[r²SCAN] Hf₄CaSr₃O₁₂ (space group Pm, #6): 44 component of the elastic stiffness tensor in Voigt notation = 99.4 GPa, 55 component of the elastic stiffness tensor in Voigt notation = 105 GPa, 66 component of the elastic stiffness tensor in Voigt notation = 92.8 GPa, 15 component of the elastic stiffness tensor in Voigt notation = -2.1 GPa, 25 component of the elastic stiffness tensor in Voigt notation = -3.2 GPa, 35 component of the elastic stiffness tensor in Voigt notation = -5.1 GPa
[r²SCAN] SnGa₂Ag (space group C2/c, #15): DOS at the Fermi level (SOC included) = 0.34 per eV per atom
[rVV10] C₆H₃Cl₃ (space group C2/c, #15), at 3 gigapascals: average electron effective mass = 2.26 m₀
[PBEsol] SnAuNi₂ (space group F4̄3m, #216): cell volume per atom = 15 Å³/atom
[LDA] NbFeNiSi2 (space group I-4m2), on the lattice of ZrFeNiSi2: N(E) within ~0.2 eV of EF = 0.679 states/eV per atom
[MS0] Cu₂MoTaTi₂ (space group P2₁/m, #11), 2/2 superlattice (remark: doubtful: it includes the strain energy of another functional's geometry): ΔEf = -0.2 eV per atom
[r²SCAN] ZnIrZr₂ (space group P2₁/m, #11): 44 component of the elastic stiffness tensor in Voigt notation = 75.8 GPa, 55 component of the elastic stiffness tensor in Voigt notation = 40.9 GPa, 66 component of the elastic stiffness tensor in Voigt notation = 82.3 GPa, 15 component of the elastic stiffness tensor in Voigt notation = -19.4 GPa, 25 component of the elastic stiffness tensor in Voigt notation = 0.0 GPa, 35 component of the elastic stiffness tensor in Voigt notation = 3.1 GPa
[r²SCAN] magnesium monoxide, boron-gallium pair (B_Mg–Ga_Mg) (remark: B_Mg–Ga_Mg(-3) has rearranged away from the named sites; the host may rearrange around B_Mg–Ga_Mg(-3); some electrons of B_Mg–Ga_Mg(-3) may be the host's own; some electrons of B_Mg(-2) may be the host's own): pairing energy for B_Mg (q = -2) + Ga_Mg (q = -1) → (B_Mg–Ga_Mg) (q = -3) (> 0 is attractive) = 1.60 eV
[vdW-DF-cx] Zn₂Ni₃W(110) slab (space group P4/mmm, #123), 7.5 Å thick layer (remark: doubtful: it includes the strain energy of another functional's geometry): γ_surf = 2.5 J m⁻²
[r²SCAN] ScTiW2C3 (space group Cm): interband part of Im ε(ω) at a photon energy of 3 eV = 14, interband part of Im ε(ω) at a photon energy of 5 eV = 11
[PBEsol] GaGeSb (space group R-3m): cell volume per atom = 27 Å³/atom
[r2SCAN+rVV10] C₆H₈Cl₂N₄ (space group C2/c, #15): mean net atomic charge of C from Bader analysis = 0.33 e, mean net atomic charge of H from Bader analysis = 0.36 e, mean net atomic charge of N from Bader analysis = -0.85 e, mean net atomic charge of Cl from Bader analysis = -0.76 e
[PET-OMAD-S (machine-learned potential)] K3Na2I5 (space group Immm): cell volume per atom = 39 Å³/atom
[rVV10] β-As2Te3 (space group R-3m), -1.5% uniaxial strain along [0001] (remark: without LO-TO splitting): highest Γ-point phonon frequency = 181 1/cm; vs lab value: unstrained As2Te3 (R-3m): highest zone-centre phonon 198.3 cm⁻¹ (powder, 295 K, Raman scattering)
[r2SCAN + spin-orbit coupling] Sr₂Ba₃Si₂N₆ (space group C2/c, #15), conduction-band electrons: Seebeck coefficient at 900 K and a carrier concentration of 1e+18 cm⁻³ = -559 μV K⁻¹, Seebeck coefficient at 900 K and a carrier concentration of 1e+19 cm⁻³ = -362 μV K⁻¹, Seebeck coefficient at 900 K and a carrier concentration of 1e+20 cm⁻³ = -177 μV K⁻¹, Seebeck coefficient at 900 K and a carrier concentration of 1e+21 cm⁻³ = -66 μV K⁻¹
[r²SCAN] baddeleyite (zirconium(IV) oxide), lanthanum-lanthanum pair (La_Zr–La_Zr) (remark: the host may rearrange around La_Zr–La_Zr(0)): metastable (1+/0) thermodynamic transition level above the valence band edge = -0.42 eV, metastable acceptor ionization energy (0/1−) = 0.62 eV
[HSE06] Ag₂KCs₃F₉ (space group P3̄m1, #164): calculated band-gap energy = 1.1 eV
[r²SCAN] PuPrRb₂O₆ (space group Fm3̄m, #225) (remark: 4f levels left out): energy above the ground-state hull = 0.0 meV atom⁻¹, mass per unit volume = 6.39 g/cm³, net magnetic moment excluding 4f moments = 0.00 μB per formula unit
[r²SCAN] AgPd₆Ba₂B (space group R3̄m, #166): reflectance at 450 nm = 49 %, reflectance at 550 nm = 51 %, reflectance at 633 nm = 55 %, reflectance at 650 nm = 55 %
[r²SCAN] Pb₂Y(151) slab (space group Cmcm, #63) (remark: perhaps lowered by a distortion): γ_surf = 0.8 J m⁻²
[r²SCAN] SnMg₂S (space group R3̄m, #166): Sn 5s PDOS at EF (states/eV/Sn atom) = 0.043, Sn 5p PDOS at EF (states/eV/Sn atom) = 0.37, S 3p PDOS at EF (states/eV/S atom) = 0.007
[PBEsol + spin-orbit coupling] In₃BiTe₂ (space group I4/mmm, #139): EPC constant λ = 0.60, percentage of the electron-phonon coupling constant λ from the three lowest branches = 27 %, superconducting critical temperature Tc = 1.2 K, anisotropic Tc = 1.3 K, superconducting transition temperature from the McMillan formula = 1.4 K, Tc^AD = 1.5 K
[r²SCAN] SnPd₂Mg₂ (space group P4/mbm, #127): interband part of Im ε(ω) at a photon energy of 0.5 eV = 80, interband part of Im ε(ω) at a photon energy of 0.75 eV = 70, interband part of Im ε(ω) at a photon energy of 1 eV = 42, interband part of Im ε(ω) at a photon energy of 1.25 eV = 36, interband part of Im ε(ω) at a photon energy of 1.5 eV = 34, interband part of Im ε(ω) at a photon energy of 2 eV = 14
[r²SCAN] PdCu₅Y₂Ba₄O₁₄ (space group Pmmm, #47): magnetic moment on the palladium atom = 0.33 Bohr magnetons